O$_{7}$ReY$_{3}$ (C222$_{1}$, orthorhombic) by r²SCAN => AFM–PM transition temperature T$_{N}$ 58 K
MgMoO$_{6}$Sc$_{2}$ (P1, triclinic) by r2SCAN+U => AFM–PM transition temperature T$_{N}$ 10 K, mean-field ordering temperature 14 K, Curie–Weiss temperature -5.4 K, magnon bandwidth 4.8 meV, maximum spin wave speed c$_{max}$ 1.9 km/s, lowest magnon velocity 0.84 km/s
O$_{9}$Ru$_{2}$Sr$_{3}$Zn (P-3m1, trigonal) by r²SCAN => AFM–PM transition temperature T$_{N}$ 235 K, mean-field ordering temperature 425 K, Curie–Weiss temperature -659 K, magnon bandwidth 79 meV, maximum spin wave speed c$_{max}$ 41 km/s, lowest magnon velocity 24 km/s
CrMgO$_{6}$Si$_{2}$ (C2/c, monoclinic) by r2SCAN+U => AFM–PM transition temperature T$_{N}$ 4.8 K, mean-field ordering temperature 7.7 K, Curie–Weiss temperature -8.4 K, magnon bandwidth 1.2 meV, maximum spin wave speed c$_{max}$ 0.53 km/s, lowest magnon velocity 0.25 km/s
AlTaV$_{2}$ (P4/mmm, tetragonal) by r²SCAN (remark: The state that began with all its spins parallel has lost its moments, and lies 170 meV per spin above this order in r2SCAN, which is far less than parallel spins do in the model. So its spins don't follow the model, and none of these values can be relied on; may be wrong, to judge by measurements) => AFM–PM transition temperature T$_{N}$ 2090 K, mean-field ordering temperature 2700 K, Curie–Weiss temperature -1660 K, magnon bandwidth 788 meV, maximum spin wave speed c$_{max}$ 200 km/s
GdSb$_{3}$Sr$_{3}$ (Cc, monoclinic) by r2SCAN+rVV10 => AFM–PM transition temperature T$_{N}$ 2.3 K, mean-field ordering temperature 4.6 K, Curie–Weiss temperature -4.6 K, magnon bandwidth 0.34 meV, maximum spin wave speed c$_{max}$ 0.20 km/s, lowest magnon velocity 0.09 km/s
Ba$_{2}$F$_{2}$MnTe$_{2}$ (P-4m2, tetragonal) by r²SCAN => AFM–PM transition temperature T$_{N}$ 118 K, mean-field ordering temperature 286 K, Curie–Weiss temperature -278 K, magnon bandwidth 32 meV, maximum spin wave speed c$_{max}$ 14 km/s, lowest magnon velocity 0.91 km/s
AlCrIrRu (F-43m, cubic) by r²SCAN => AFM–PM transition temperature T$_{N}$ 35 K, mean-field ordering temperature 96 K, Curie–Weiss temperature -393 K, maximum spin wave speed c$_{max}$ 23 km/s
Cs3SrNi2F9 (P-3m1) by r2SCAN+U => AFM–PM transition temperature T$_{N}$ 29 K, mean-field ordering temperature 81 K, Curie–Weiss temperature -83 K, magnon bandwidth 21 meV, maximum spin wave speed c$_{max}$ 7.9 km/s
Ti4Nb3Bi (P4/mmm) by r²SCAN (remark: The state that began with all its spins parallel has lost its moments, and lies 31 meV per spin above this order in r2SCAN, which is far less than parallel spins do in the model. So its spins don't follow the model, and none of these values can be relied on) => AFM–PM transition temperature T$_{N}$ 806 K, mean-field ordering temperature 975 K, magnon bandwidth 493 meV, maximum spin wave speed c$_{max}$ 130 km/s
Cl$_{3}$FMnTl$_{2}$ (Immm, orthorhombic) by r2SCAN+U+rVV10 => AFM–PM transition temperature T$_{N}$ 38 K, mean-field ordering temperature 97 K, Curie–Weiss temperature -103 K, magnon bandwidth 10 meV, maximum spin wave speed c$_{max}$ 6.2 km/s
O$_{3}$VY (Imma, orthorhombic) by r2SCAN+U => AFM–PM transition temperature T$_{N}$ 153 K, mean-field ordering temperature 217 K, Curie–Weiss temperature 95 K, magnon bandwidth 101 meV, maximum spin wave speed c$_{max}$ 10 km/s; vs measured: O3VY (Pnma): highest magnon energy 35 meV (roughly, at 5 K, by inelastic neutron scattering, on a powder); O3VY (perovskite, Pnma): Néel temperature 110 K
Co$_{2}$Ga$_{3}$Zr (P6/mmm, hexagonal) by r²SCAN (remark: The state that began with all its spins parallel has lost its moments, and lies 9.2 meV per spin above this order in r2SCAN, which is far less than parallel spins do in the model. So its spins don't follow the model, and none of these values can be relied on) => AFM–PM transition temperature T$_{N}$ 68 K, mean-field ordering temperature 115 K, magnon bandwidth 216 meV
CoO$_{5}$SbSr (C2/c, monoclinic) by r2SCAN+U => AFM–PM transition temperature T$_{N}$ 46 K, mean-field ordering temperature 67 K, Curie–Weiss temperature -76 K, magnon bandwidth 9.2 meV, maximum spin wave speed c$_{max}$ 6.3 km/s, lowest magnon velocity 2.3 km/s
MoO$_{6}$ScW (P-31c, trigonal) by r2SCAN+U => AFM–PM transition temperature T$_{N}$ 7.3 K, mean-field ordering temperature 28 K, Curie–Weiss temperature -9.1 K, magnon bandwidth 5.7 meV, maximum spin wave speed c$_{max}$ 2.2 km/s, lowest magnon velocity 0.45 km/s
CoGeO3 (R-3) by r2SCAN+U => AFM–PM transition temperature T$_{N}$ 31 K, mean-field ordering temperature 44 K, Curie–Weiss temperature 5.7 K, magnon bandwidth 12 meV, maximum spin wave speed c$_{max}$ 2.1 km/s, lowest magnon velocity 1.3 km/s; vs measured: CoGeO3 (monoclinic, C2/c): Curie-Weiss temperature -14 K; CoGeO3 (phase not stated): Néel temperature 41 K
MgO$_{4}$ScV (C2/m, monoclinic) by r2SCAN+U => AFM–PM transition temperature T$_{N}$ 29 K, mean-field ordering temperature 59 K, Curie–Weiss temperature 39 K, magnon bandwidth 28 meV, maximum spin wave speed c$_{max}$ 2.8 km/s, lowest magnon velocity 1.0 km/s
CoF$_{9}$Ni$_{2}$Tl$_{3}$ (P-3m1, trigonal) by r2SCAN+U => AFM–PM transition temperature T$_{N}$ 140 K, mean-field ordering temperature 198 K, Curie–Weiss temperature -197 K, magnon bandwidth 52 meV, maximum spin wave speed c$_{max}$ 14 km/s
Cl$_{2}$Cu$_{3}$O$_{6}$Te$_{2}$ (C2/m, monoclinic) by r²SCAN => AFM–PM transition temperature T$_{N}$ 68 K, mean-field ordering temperature 227 K, Curie–Weiss temperature -198 K, maximum spin wave speed c$_{max}$ 24 km/s, lowest magnon velocity 4.2 km/s
lithiophorite (Al$_{2}$H$_{6}$LiMn$_{3}$O$_{12}$) by r2SCAN+U+rVV10 => AFM–PM transition temperature T$_{N}$ 40 K, mean-field ordering temperature 126 K, Curie–Weiss temperature 40 K, magnon bandwidth 28 meV, maximum spin wave speed c$_{max}$ 1.8 km/s
LiMnAsO4 (Pnma) by r2SCAN+U => AFM–PM transition temperature T$_{N}$ 34 K, mean-field ordering temperature 51 K, Curie–Weiss temperature -61 K, magnon bandwidth 5.7 meV, maximum spin wave speed c$_{max}$ 2.2 km/s
Nb$_{3}$SnTi$_{4}$ (P4/mmm, tetragonal) by r²SCAN (remark: The state that began with all its spins parallel has lost its moments, and lies 31 meV per spin above this order in r2SCAN, which is far less than parallel spins do in the model. So its spins don't follow the model, and none of these values can be relied on) => AFM–PM transition temperature T$_{N}$ 678 K, mean-field ordering temperature 815 K, Curie–Weiss temperature -332 K, magnon bandwidth 418 meV, maximum spin wave speed c$_{max}$ 120 km/s
Gd$_{2}$HfO$_{5}$ (C2/c, monoclinic) by r²SCAN => AFM–PM transition temperature T$_{N}$ 3.6 K, mean-field ordering temperature 6.3 K, Curie–Weiss temperature -8.1 K, magnon bandwidth 0.53 meV, maximum spin wave speed c$_{max}$ 0.22 km/s, lowest magnon velocity 0.07 km/s
CrCuS$_{4}$Ti (Cm, monoclinic) by r²SCAN => AFM–PM transition temperature T$_{N}$ 24 K, mean-field ordering temperature 43 K, Curie–Weiss temperature 11 K, magnon bandwidth 16 meV, maximum spin wave speed c$_{max}$ 2.2 km/s, lowest magnon velocity 1.4 km/s; vs measured: CrCuS4Ti (spinel, Fd-3m): Curie-Weiss temperature 25 K (another sample)
CuGe$_{2}$MgO$_{6}$ (C2/c, monoclinic) by r2SCAN+U => AFM–PM transition temperature T$_{N}$ 5.9 K, mean-field ordering temperature 12 K, Curie–Weiss temperature -6.7 K, magnon bandwidth 6.9 meV, maximum spin wave speed c$_{max}$ 3.6 km/s, lowest magnon velocity 1.0 km/s
Cr$_{2}$NiRu (P4/mmm, tetragonal) by r²SCAN => AFM–PM transition temperature T$_{N}$ 1210 K, mean-field ordering temperature 1590 K, magnon bandwidth 681 meV, maximum spin wave speed c$_{max}$ 130 km/s
arupite (Ni$_{3}$(PO$_{4}$)$_{2}$·8H$_{2}$O) by r2SCAN+U+rVV10 => AFM–PM transition temperature T$_{N}$ 7.2 K, mean-field ordering temperature 13 K, Curie–Weiss temperature -2.6 K, magnon bandwidth 5.0 meV, maximum spin wave speed c$_{max}$ 1.3 km/s, lowest magnon velocity 0.63 km/s
Ba$_{3}$O$_{9}$Rh$_{2}$ (R-3c, rhombohedral) by r²SCAN => AFM–PM transition temperature T$_{N}$ 123 K, mean-field ordering temperature 276 K, Curie–Weiss temperature -265 K, magnon bandwidth 53 meV, maximum spin wave speed c$_{max}$ 26 km/s, lowest magnon velocity 11 km/s
Cl$_{8}$In$_{2}$V$_{3}$ (C2/m, monoclinic) by r2SCAN+U+rVV10 => AFM–PM transition temperature T$_{N}$ 18 K, mean-field ordering temperature 69 K, Curie–Weiss temperature -93 K, magnon bandwidth 13 meV, maximum spin wave speed c$_{max}$ 5.5 km/s
Ag3OsI2F6 (C2/m) by r²SCAN => AFM–PM transition temperature T$_{N}$ 3.4 K, mean-field ordering temperature 5.2 K, Curie–Weiss temperature -6.2 K, magnon bandwidth 0.98 meV, maximum spin wave speed c$_{max}$ 0.66 km/s, lowest magnon velocity 0.33 km/s
CoS (P6$_{3}$/m, hexagonal) by r²SCAN (remark: The state that began with all its spins parallel has moments of quite other sizes, and lies 33 meV per spin above this order in r2SCAN, which is far less than in the model. So its spins don't follow the model, and none of these values can be relied on) => AFM–PM transition temperature T$_{N}$ 397 K, mean-field ordering temperature 571 K, Curie–Weiss temperature -829 K, magnon bandwidth 203 meV, maximum spin wave speed c$_{max}$ 73 km/s; vs measured: CoS (P63/mmc): Néel temperature 358 K, Curie-Weiss temperature -645 K
Fe$_{2}$MgO$_{6}$Pd (R3, rhombohedral) by r2SCAN+U => AFM–PM transition temperature T$_{N}$ 90 K, mean-field ordering temperature 113 K, Curie–Weiss temperature -41 K, magnon bandwidth 15 meV, maximum spin wave speed c$_{max}$ 4.8 km/s, lowest magnon velocity 3.5 km/s